Task: give the experimental result for Na2Mg2NiH6 (Pnma, Z = 4, 293 K, diffraction).
Answer: cell volume 523 Å³

Q: What cell volume has been measured for FeH7SO8 (P-1, 68 atoms per cell, diffraction)?
A: 693 Å³.